Q: What does r2SCAN give for CdF6Tl2Zn (P4/mmm, #123) (+2.4% biaxial strain in the (001) plane)?
A: The lowest optical phonon frequency at Γ (imaginary shown as negative) is -44.30 cm⁻¹, the one-third of the trace of the high-frequency dielectric tensor is 3.102, the n_∞ (orientational average) is 1.761 and the optical birefringence (extraordinary minus ordinary) is 0.013.

Q: What does PBEsol give for CSiTi2 (Pmn2_1, #31)?
A: The lowest optical phonon frequency at Γ (imaginary shown as negative) is 170.6 cm⁻¹, the electron-phonon coupling constant λ is 0.340 and the electronic mean free path at T = 300 K is 5.962 nm.

Task: estimate the r2SCAN result for SnGeO4 (Cmmm).
Answer: lowest optical phonon frequency at Γ (imaginary shown as negative) 132.5 cm⁻¹

Task: estimate the PBEsol result for Al6PAs5 (C222) (+1.5% biaxial strain in the (001) plane).
Answer: lowest optical phonon frequency at Γ (imaginary shown as negative) 89.18 cm⁻¹, average κ_L at 300 K 41.17 W/m-K and isotropic average of the lattice thermal conductivity tensor at 300 K in the absence of isotopic disorder 41.17 W/m-K

Task: estimate the PET-MAD-S 1.6 (machine-learned potential) result for CaCu2Zn2 (I4/mmm, #139).
Answer: lowest optical phonon frequency at Γ (imaginary shown as negative) 94.31 cm⁻¹

Q: What does PET-MAD-S 1.6 (machine-learned potential) give for NaHSe (Ama2)?
A: The lowest optical phonon frequency at Γ (imaginary shown as negative) is 53.41 cm⁻¹.

Q: What does rev-vdW-DF2 give for 2H-S2W (-4.5% uniaxial strain along [1-100])?
A: The lowest optical phonon frequency at Γ (imaginary shown as negative) is 24.98 cm⁻¹, the average κ_L at 300 K is 122.3 W/m-K, the lattice thermal conductivity perpendicular to the c axis at 300 K is 182.2 W/m-K and the isotropic average of the lattice thermal conductivity tensor at 300 K in the absence of isotopic disorder is 158.3 W/m-K.
Experiment gives unstrained S2W (P63/mmc) a thermal conductivity of 53 W/(m K) (bilayer) and a thermal conductivity of 124 W/(m K) (in the basal plane, 295 K).

Q: What does PBEsol give for AgCuZr2 (P4mm, #99)?
A: The lowest optical phonon frequency at Γ (imaginary shown as negative) is 125.0 cm⁻¹.

Q: What does SevenNet-l3i5 (machine-learned potential) give for Ag2AlSe6Sr2Y (Cm, #8)?
A: The lowest optical phonon frequency at Γ (imaginary shown as negative) is 14.86 cm⁻¹.

Q: What does r2SCAN give for GaInBi2 (R3m)?
A: The lowest optical phonon frequency at Γ (imaginary shown as negative) is 26.95 cm⁻¹.

Task: estimate the r2SCAN result for Ga3BP4 (Pmm2).
Answer: lowest optical phonon frequency at Γ (imaginary shown as negative) 102.2 cm⁻¹, average κ_L at 300 K 40.93 W/m-K and isotropic average of the lattice thermal conductivity tensor at 300 K in the absence of isotopic disorder 42.78 W/m-K

Task: estimate the PET-MAD-S 1.6 (machine-learned potential) result for Ag2Rh5 (I4/mmm).
Answer: lowest optical phonon frequency at Γ (imaginary shown as negative) 65.05 cm⁻¹

Q: What does r2SCAN+D3(BJ) give for F (Fmmm, #69)?
A: The lowest optical phonon frequency at Γ (imaginary shown as negative) is -60.35 cm⁻¹.

Task: estimate the SevenNet-l3i5 (machine-learned potential) result for SnFe3Ge2 (P6/mmm) (-1% uniaxial strain along [11-20]).
Answer: lowest optical phonon frequency at Γ (imaginary shown as negative) 45.97 cm⁻¹

Q: What does r2SCAN+D3(BJ) give for chalcopyrite AlCuS2 (I-42d, #122) (+3% uniaxial strain along [001], other dimensions held)?
A: The lowest optical phonon frequency at Γ (imaginary shown as negative) is 83.63 cm⁻¹, the one-third of the trace of the high-frequency dielectric tensor is 5.998, the n_∞ (orientational average) is 2.449 and the optical birefringence (extraordinary minus ordinary) is 0.009.
When unstrained AlCuS2 (chalcopyrite, I-42d) is measured, the refractive index is 2.4.

Task: estimate the LDA result for Cd3Se2Te (Imm2, #44).
Answer: lowest optical phonon frequency at Γ (imaginary shown as negative) 37.40 cm⁻¹